First-principles data

BeB2C2 (space group P212121) by a learned potential, at 300 K with vibrations, on a structure that the potential relaxed and DFT didn't -> vibrationally corrected equilibrium volume at 300 K (machine learning interatomic potential) 7.76 Å³/atom
RbLu2ScO5 (space group P-6m2) by r²SCAN+rVV10 -> atomization energy per atom 6.61 eV atom⁻¹
2H-Ag, 1.5 GPa by DFT-PBEsol -> lowest optical phonon frequency at Γ (imaginary shown as negative) 70.65 cm-1, ρ_ab (phonon-limited, 300 K) 1.872 uOhm cm, ρ_ph(300 K) along c 1.831 uOhm cm, electron-phonon coupling strength λ 0.136, electron MFP at 300 K 46.57 nm [measured: Ag (Fm-3m) at ambient pressure: electron–phonon coupling constant = 0.1 (empirical, from tunnelling, Tc and specific heat); Ag (cubic, Fm-3m) at ambient pressure: resistivity = 1.59 μΩ cm (293 K); Ag (fcc, Fm-3m) at ambient pressure: resistivity = 1.6 μΩ cm (293 K)]
Cs2OsF6 (space group P-3m1) by r²SCAN+rVV10 (remark: the magnetic order is undecided) -> magnetic moment per atom 0.00 Bohr magnetons per atom
MgNb2O4 (space group C2/m) by DFT-r2SCAN -> theoretical density 5.74 g/cm^3, energy above the convex hull of competing phases 149 meV/atom, atomization energy per atom 6.31 eV atom⁻¹
ordered Ga0.5Al0.5P (space group P3m1), under uniaxial strain of +2% in the [0001] direction, other dimensions fixed by GFN1-xTB (tight binding) -> total energy per atom referenced to zero strain 3.841 meV/atom, σ_uniaxial (tensile > 0) 2.751 GPa
(H3O)Ge2HBr2 (space group R3m) by r²SCAN+rVV10 -> splitting between the top two valence bands at the VBM 0.00 eV, smallest splitting between the lowest and next conduction bands near the conduction band minimum 2.42 eV, minimum splitting between the top two valence bands near the VBM 0.00 eV, mean in-plane effective mass of electrons m_e* 0.05 m_0
Lu2Pd2Pb (space group P4/mbm) by DFT-PBE -> magnetic moment per atom 0.00 Bohr magnetons per atom
hexagonal TaB2 by DFT-PBE -> volume 9.2 Å³/atom [measured: volume = 8.93 Å³/atom (diffraction)]
hcp Cd (space group P63/mmc), +0.8% uniaxial strain along [0001] by PET-OMat-S (machine-learned potential) -> lowest optical phonon frequency at Γ (imaginary shown as negative) 31.23 cm-1
LaLuS2 (space group P4/mmm) by r²SCAN+rVV10 -> volume 22.4 Å³/atom
SbTeBr (space group Pnma) by r²SCAN+rVV10 (remark: without LO-TO splitting) -> ω_max(Γ) 180 cm-1